Simulation summary

As measured, Li2GeO3 (Cmc21) has a static permittivity of 6.36 (powder, Hakki-Coleman microwave resonator). HSEsol predicts that lithium metagermanate (Li2GeO3) in Cmc21 has a static dielectric constant of 6.4. PET-OMat-S (machine-learned potential) predicts that the (100) surface of CaMg5Ag2 in Immm (9.0 Å film) has a surface energy per unit area of 0.67 J m-2. HSE predicts that intermetallic FePd2Au(110) in P4/mmm (d_slab = 3.9 Å) (remark: doubtful: the run may have ended in a false, metastable or unconverged electronic or spin state) has a maximum site-projected spin moment of 3.501 Bohr magnetons. r2SCAN+rVV10 predicts that the strontium yttrium gold telluride SrYAuTe3 in P21/m has a strontium phonon band centre of 102 cm^-1, an yttrium phonon band centre of 132 cm^-1, a gold phonon band centre of 43 cm^-1 and a tellurium phonon band centre of 100 cm^-1. r²SCAN gives Bi2O10Se3(100) in C2/c (terminated by O over O and Bi) an O surface-atom displacement along the outward normal, referenced to the slab center of 0.01 angstrom. r2SCAN+rVV10 gives indium bismuthide (InBi) in Fm-3m an In 5s PDOS at E_F (states/eV/In atom) of 0.11, an In 5p PDOS at E_F (states/eV/In atom) of 0.28, a Bi 6s PDOS at E_F (states/eV/Bi atom) of 0.029 and a Bi 6p PDOS at E_F (states/eV/Bi atom) of 0.79. r²SCAN gives CaLa2Ag6 in P6/mmm an EFG tensor eigenvalue V_zz for Ca of 0.45 ×10²¹ V/m², a Ca-site field-gradient asymmetry parameter of 0.00, an unsigned quadrupole coupling constant (QCC) of Ca of 0.445 MHz, a Ca NQR frequency ν_NQR (highest line) of 0.095 MHz, an EFG tensor eigenvalue V_zz for La of 4.50 ×10²¹ V/m² and a La-site field-gradient asymmetry parameter of 0.00. PET-MAD-S 1.6 (machine-learned potential) predicts that intermetallic LiSrZrAu in F-43m has a lowest ω_opt(Γ) (< 0 if imaginary) of 66.57 cm^-1. an optimally tuned hybrid with spin-orbit coupling predicts that sulvanite Cu3NbTe4 has a calculated bandgap of 1.59 eV. r2SCAN+rVV10 predicts that a Cd_Ag center in silver chromium thiophosphate (AgCrP2S6) in P2/c (1/4 substitution) (remark: not the ground state) has a cell length a of 6.759 angstrom, a length of lattice vector b of 10.57 angstrom, a lattice constant c of 5.916 angstrom, a doped-site bond distance d_avg, averaged over the 6 nearest neighbours of 2.739 angstrom and a change in cell volume per atom of -0.485 %. r²SCAN predicts that the zirconium arsenide Zr3As2 in Pnma has a Zr 4d PDOS at E_F (states/eV/Zr atom) of 0.76, an As 4s PDOS at E_F (states/eV/As atom) of 0.009 and an As 4p PDOS at E_F (states/eV/As atom) of 0.081. r²SCAN gives C4CoO4Rb in C2/c a minimum carbon–oxygen bond distance d_min of 1.15 angstrom, a minimum cobalt–carbon bond distance d_min of 1.73 angstrom and a minimum rubidium–oxygen bond distance d_min of 2.91 angstrom. r2SCAN+U predicts that V2MoF8 in C2/m has a ⟨q_Bader⟩(V) of 1.91 e, a ⟨q_Bader⟩(Mo) of 2.22 e and a ⟨q_Bader⟩(F) of -0.76 e. r²SCAN predicts that intermetallic Ca2CuSn2 in C2/m has a plasma energy of 3.28 eV, a root mean square (RMS) electron velocity on the Fermi surface of 5.79 ×10⁵ m/s, a ρλ of 27.4 ×10⁻¹⁶ Ω m², a min. plasma freq. of 2.72 eV, a maximum Drude plasma frequency of 3.94 eV and a ρ × λ (best axis) of 18.9 ×10⁻¹⁶ Ω m². r2SCAN+rVV10 predicts that NiC2N2H4S4 in P21/c has an EFG tensor eigenvalue V_zz for Ni of -17.7 ×10²¹ V/m², a Ni-site field-gradient asymmetry parameter of 0.09, an unsigned quadrupole coupling constant (QCC) of Ni of 69.3 MHz and a Ni NQR frequency ν_NQR (highest line) of 34.7 MHz. r2SCAN + SOC predicts that holes in CaZn2Sb2 in P-3m1 (remark: The undoped crystal's own electrons and holes change the coefficient by 10 μV/K or more up to 10¹⁹ per cm³ at 300 K, up to 10¹⁹ at 600 K and up to 10²⁰ at 900 K, and the second set's often at heavier doping and lower temperature too. Those values, of which some even have their sign reversed, hang on the overlap, and on giving electrons and holes the same relaxation time. r2SCAN can close a real gap. HSE06 gives these bands a gap of 0.27 eV) has a (S²σ/τ)_max at T = 300 K subject to abs(S) ≥ 100 μV/K of 3.8 ×10¹⁰ W/(m K² s), a (S²σ/τ)_max at T = 600 K subject to abs(S) ≥ 100 μV/K of 9.4 ×10¹⁰ W/(m K² s) and a (S²σ/τ)_max at T = 900 K subject to abs(S) ≥ 100 μV/K of 15 ×10¹⁰ W/(m K² s). r²SCAN gives the rhodium copper boride Rh5Cu5B2 in F-43m an imaginary part of the interband dielectric function at 0.5 eV of 121, an imaginary part of the interband dielectric function at 0.75 eV of 77, an imaginary part of the interband dielectric function at 1 eV of 59, an imaginary part of the interband dielectric function at 1.25 eV of 50, an imaginary part of the interband dielectric function at 1.5 eV of 34 and an imaginary part of the interband dielectric function at 2 eV of 23. PBE0 gives C on Si's site next to Sn on Si's site in alpha-quartz SiO2 in P3221 (remark: the host may rearrange around C_Si–Sn_Si(-1); the host may rearrange around C_Si–Sn_Si(-2)) a (−1/−2) level relative to the valence band maximum of 6.27 eV. r²SCAN gives intermetallic FeRh3Ga4 in P4/mmm a calculated bandgap of 0.00 eV. PBE0 gives the lead zirconium oxide PbZr15O32 in P1 a calculated bandgap of 4.79 eV. HSE predicts that the sodium zinc indium chloride Na3ZnIn3Cl8 in R-3m has a calculated bandgap of 3.06 eV. r2SCAN+SOC gives MgMo5Se8 in F-43m a formation enthalpy of -0.39 eV per atom. r2SCAN+rVV10 gives the silver bismuth chloride AgBi2Cl8 in P-1 a B_0 of 11 GPa. r2SCAN+rVV10 predicts that CrS4Te in P2/m (for T = 600 K) has a phonon frequency below which 50% of the heat is carried of 64 cm^-1 and a phonon frequency below which 90% of the heat is carried of 149 cm^-1.